{"compound": "CrRu5B12", "space_group": "P-6m2, no. 187", "method": "r2SCAN meta-GGA", "formation energy [eV per atom]": -0.29}
{"compound": "TiAl5", "space_group": "P6322, no. 182", "method": "r2SCAN meta-GGA", "unscreened plasma energy of free electrons [eV]": 4.10, "least unscreened plasma energy over polarisations [eV]": 3.84, "lowest plasmon [eV]": 16.34, "plasmonic quality −ε1/ε2 at 633 nm": 0.16, "sunlight absorbed by an opaque piece [%]": 34, "daylight through a 10 nm film [%]": 16}
{"compound": "SrCuSn", "space_group": "P63/mmc, no. 194", "method": "HSE06 hybrid DFT", "volume [Å³ per atom]": 27.7}
{"compound": "GdNiSn", "space_group": "P63/mmc, no. 194", "experimental value": "GdNiSn (Pnma): volume 20.76 Å³/atom (diffraction)", "method": "PET-OMat-S (machine-learned potential)", "volume [Å³ per atom]": 21.2}
{"compound": "TaRh2Pd", "space_group": "P4/mmm, no. 123", "method": "r2SCAN meta-GGA", "reflectance (450 nm) [%]": 63, "reflectance (550 nm) [%]": 60, "reflectance (633 nm) [%]": 59, "reflectance (650 nm) [%]": 58}
{"compound": "C4H10N2O4", "space_group": "P212121, no. 19", "system": "-0.5% biaxial strain in the (001) plane", "method": "r2SCAN+D3(BJ)", "electron effective mass [electron masses]": 3.16}
{"compound": "K6TlF12", "space_group": "R-3, no. 148", "method": "r2SCAN meta-GGA", "mean Bader charge (K) [e]": 0.90, "mean Bader charge (Tl) [e]": 1.91, "mean Bader charge (F) [e]": -0.61}
{"compound": "SrMg2Bi2", "space_group": "P-3m1, no. 164", "system": "Li substituting for Mg (Li_Mg)", "method": "HSE06 hybrid DFT", "transition level above valence band (0/-1) [eV]": 0.02, "transition level below conduction band (0/-1) [eV]": 1.10}
{"compound": "SrCoIO6", "space_group": "P312", "method": "r2SCAN meta-GGA", "energy above hull [meV/atom]": 0.0, "cohesive energy [eV/atom]": 4.17, "density [g/cm³]": 5.17, "formation energy with spin-orbit coupling [eV/atom]": -1.399}
{"compound": "BaTiF5", "space_group": "C2/c, no. 15", "method": "HSE06 hybrid DFT", "calculated band gap [eV]": 3.58}
{"compound": "amorphous AlN", "system": "interstitial Co, mean over sites", "method": "HSE06 hybrid DFT", "remark": "this method missed its lab check in oxides; a learned potential made the glass; only 1 of 6 sites gave a value", "vertical level above valence band (charge +2 to +3) [eV]": -1.23, "vertical level below conduction band (charge +2 to +3) [eV]": 4.84, "vertical level above valence band (charge +1 to 0) [eV]": 3.55, "vertical level below conduction band (charge +1 to 0) [eV]": 0.18}
{"compound": "Pt2Al", "space_group": "Fm-3m, no. 225", "system": "on the lattice of Au2Al", "method": "r2SCAN meta-GGA", "density of states within about 0.2 eV of the Fermi level [states/eV per atom]": 0.314, "mean Fermi velocity [10⁵ m/s]": 9.685}